Computed values

Q: What does r²SCAN+rVV10 with HSE06 band edges give for S-site N in CsSmSiS4 in P212121, no. 19 (site 4a at 0.11 0.25 0.85)?
A: The ZPL energy for electron capture by the 0 charge state is 2.61 eV, the relaxation energy for electron capture in charge state 0 is 0.85 eV, the average phonon energy for electron capture in charge state 0 is 36 meV, the lower bound on the HR factor for electron capture at charge 0 is 23.8, the classical barrier for nonradiative electron capture in the 0 charge state is 0.90 eV and the emission peak energy for radiative electron capture in charge state 0 is 1.76 eV.

Q: What does GGA-PBEsol give for WPd8 in I4/mmm, no. 139 (remark: without LO-TO splitting)?
A: The highest Γ-point phonon frequency is 226 1/cm.

Task: estimate the r²SCAN result for Gd2C (digadolinium carbide) in R-3m, no. 166.
Answer: longitudinal sound velocity v_l (polycrystalline) 3.346 km/s, shear sound speed (polycrystalline) 1.878 km/s and elastic Debye temperature θ_D 216.9 K

Q: What does vdW-DF-cx give for diopside (CaMgSi2O6) in C2/c?
A: The polycrystalline shear modulus G is 69.4 GPa, the Young's modulus of a randomly oriented polycrystal is 172 GPa, the isotropic transverse contraction ratio is 0.240, the elastic tensor component C11 is 207 GPa, the elastic tensor component C12 is 73.5 GPa and the elastic tensor component C13 is 58.2 GPa.
When CaMgSi2O6 (C2/c) is measured, the shear modulus is 67 GPa (pyroxene, 300 K), the Young's modulus is 170 GPa (diopside, sintered bioceramic) and the Poisson's ratio is 0.252 (diopside, single crystal, 298 K, Hill average from single-crystal elastic constants, Brillouin scattering).

Task: estimate the r²SCAN shifted to the HSE06 gap + SOC result for C6H16Cl4N2Pb in P21/c, no. 14.
Answer: energy at which direct absorption first reaches 1 per micrometre 3.07 eV, computed absorption onset relative to the band gap 0.00 eV, energy at which direct absorption first reaches 10 per micrometre 4.10 eV, 589 nm absorption coefficient due to k-conserving transitions 0.00 per μm and ideal solar cell efficiency for a 0.5 μm thick absorber with direct absorption only 3.1 %

Task: estimate the r²SCAN result for TiTaRhAu in P4mm, no. 99.
Answer: Ti 3d PDOS per atom integrated over occupied states 2.9, DOS-weighted average of E − E_F over occupied Ti 3d states -1.84 eV, Ta 5d PDOS per atom integrated over occupied states 3.9, DOS-weighted average of E − E_F over occupied Ta 5d states -2.48 eV, Rh 4d PDOS per atom integrated over occupied states 8.3 and DOS-weighted average of E − E_F over occupied Rh 4d states -2.84 eV

Q: What does GGA-PBEsol give for MgGeTeO6 in P312, no. 149?
A: The elastic tensor component C33 is 161.3 GPa, the elastic tensor component C44 is 55.28 GPa, the polycrystalline Poisson's ratio ν (Hill average) is 0.267, the longitudinal sound velocity v_l (polycrystalline) is 6.467 km/s, the shear sound speed (polycrystalline) is 3.649 km/s and the elastic Debye temperature θ_D is 545.2 K.

Q: What does r²SCAN give for ScPdAg in Cmcm, no. 63?
A: The shear modulus μ is 33.0 GPa, the Young's modulus (Y) is 90.1 GPa, the transverse contraction ratio is 0.37, the theoretical density is 8.21 g/cm^3, the incompressibility K is 111 GPa and the elastic anisotropy (universal index) is 2.2.

Q: What does rVV10 give for Pt3S2Se4 in P3m1, no. 156?
A: The volume is 20.8 Å3/atom.

Q: What does r²SCAN give for a dinickel germanide contact on InGaAs2 (110)?
A: The interfacial energy is 1.00 J/m2.

Q: What does r²SCAN+U+rVV10 give for Ge2VF8 in P-1, no. 2?
A: The bulk modulus divided by modulus of rigidity is 1.84, the longitudinal elastic wave velocity (v_l) is 2.81 km/s, the shear wave velocity is 1.58 km/s, the average sound velocity is 1.75 km/s, the Debye temperature θ_D is 213 K and the minimum lattice contribution to the thermal conductivity is 0.55 W/(m·K).

Task: estimate the r²SCAN result for Ba6Rh2Te in P-31m, no. 162.
Answer: bulk elastic modulus 20 GPa

Q: What does HSE06 give for Ge3Si2O(PO4)6 in P-31c?
A: The E_form is -2.25 eV atom⁻¹.

Q: What does r²SCANh give for RePTe in Pmn21, no. 31?
A: The E_form is -0.17 eV atom⁻¹.

Task: estimate the HSE06 result for CsSmSe2 in R-3m, no. 166 (remark: 4f levels left out).
Answer: computed smallest direct gap 3.21 eV and computed band gap including spin-orbit coupling 2.39 eV

Q: What does HSE06 give for a rhombohedral gallium(III) fluoride(11-20) slab (half a layer of F termination above half a layer of F and F, from the bulk band edges)?
A: The surface ionization potential (IP) is 13.56 eV.

Q: What does HSE06 give for a ZnPtF6(01-12) slab in R-3, no. 148 (half a layer of F termination above 2 F and ZnPt, from the bulk band edges)?
A: The surface EA is 5.98 eV.

Q: What does r²SCAN give for Tm2O3 in Ia-3?
A: The E_form is -4.01 eV atom⁻¹.
As measured, it has a formation enthalpy of -1889 kJ/mol (powder, 298 K, combustion calorimetry).

Task: estimate the r²SCAN result for SrPr2Sc2O7 in I4/mmm, no. 139 (remark: 4f levels left out).
Answer: rate of change of the band gap with pressure 6.4 meV/GPa, computed band gap volume deformation potential -0.96 eV, computed slope of the minimum direct gap vs. ln(V/V_0) 0.47 eV and incompressibility K 151 GPa

Q: What does r²SCAN+rVV10 give for Rb4ZnSb2 in R-3m, no. 166?
A: The Rb 4p PDOS per atom integrated over occupied states is 6.0, the occupied Rb 4p band center relative to the valence band maximum is -11.90 eV, the Zn 3d PDOS per atom integrated over occupied states is 10, the occupied Zn 3d band center relative to the valence band maximum is -6.80 eV, the Sb 5s PDOS per atom integrated over occupied states is 1.8 and the occupied Sb 5s band center relative to the valence band maximum is -7.91 eV.

Task: estimate the r²SCAN shifted to the HSE06 gap result for InB4O7 in Pmn21, no. 31.
Answer: refractive index for 589 nm light polarised parallel to the a-axis 1.40, b-axis refractive index at 589 nm 0.56 and refractive index for 589 nm light polarised parallel to the c-axis 0.81

Task: estimate the r²SCAN+rVV10 result for TlSO2Cl in P21, no. 4.
Answer: ⟨V_Bader⟩(Tl) 31.0 Å3, ⟨V_Bader⟩(S) 13.6 Å3, ⟨V_Bader⟩(Cl) 31.4 Å3 and ⟨V_Bader⟩(O) 18.6 Å3

Task: estimate the HSE06 result for Ni on Li's site in LiAg2PS4 in I-42m.
Answer: transition level ε(1+/0) measured from the VBM 0.62 eV and donor ionization energy (1+/0) 2.15 eV

Task: estimate the r²SCAN+U result for CsUBr5 in C2/c, no. 15.
Answer: magnetization M 0.00 Bohr magnetons per atom